formula  space group  case  theory  result  expt.
VNbCN  P3m1  -  PET-MAD-S 1.6 (machine-learned potential)  C44 139.7 GPa; Hill-averaged Poisson ratio 0.235; polycrystalline longitudinal sound velocity 8.329 km/s; S-wave velocity of the polycrystalline material 4.903 km/s; Debye temperature from elastic constants 754.5 K  -
SnBiSbTe₄  -  freestanding sheet, parallel bilayer, Te-on-Sb stacking  HSE06@PBE  calculated minimum direct band gap 0.783 eV  -
Na₂CrTe₂  C2/m  -  r²SCAN+rVV10  V/N 28.5 Å³/atom  -
TiVBe₃  P4/mmm  -  r2SCAN meta-GGA  ρ 3.83 g/cm3; formation energy with respect to competing phases 133 meV per atom; atomisation energy per atom 4.24 eV per atom; D(EF) 0.32 per eV per atom  -
ZrSnF₆  R3̄  -  r2SCAN meta-GGA  net magnetization 0.00 μB/atom  -
NbS₂Br₂  C2/m  temperature: 300  r²SCAN+rVV10  lattice thermal conductivity along the most conductive direction at 300 K (dispersion-corrected r2SCAN) 7.5 W/m-K; isotope-pure κph at T = 300 K, averaged over directions (BTE, r2SCAN) 4.61 W/m-K; four-phonon scattering fraction for heat-carrying modes at 300 K from the Boltzmann transport equation with r2SCAN 7 %; cutoff MFP giving half of the total lattice thermal conductivity at 300 K by the BTE with the r2SCAN meta-GGA 42.5 nm  -
InAl₂P₂As  I4̄m2  ε_biax = +1.5% in the (001) plane  PET-OMAD-S (machine-learned potential)  V/N 23.1 Å³/atom  -
KGa₅Sn₈O₁₆  I4̄  -  an independent-particle absorption spectrum (r²SCAN, shifted to HSE06's gap)  birefringence Δn at 589 nm 0.042; refractive index n (λ = 589 nm) 1.98; calculated offset of the absorption edge above Eg 0.08 eV  -
LaCoO₃  Imma  spin-restricted  r2SCAN meta-GGA  ρ 7.42 g/cm3  LaCoO3 (R-3c): density 7280 kg/m³, or 7.28 g/cm³ (298 K, from lattice constants)
Bi₅O₄S₂Cl₃  I4mm  -  HSE06 hybrid DFT  calculated band gap 1.31 eV  -
zinc-blende CdTe  F4̄3m  at p = 8 GPa  DFT (PBEsol)  V/N 29.5 Å³/atom  CdTe (F-43m) at ambient pressure: volume 34.01 Å³/atom (diffraction)
LiMo2Te4F  P63/mmc  -  r²SCAN+rVV10  calculated Kane parameter Ep for the transition across the lowest direct bandgap 1.47 eV  -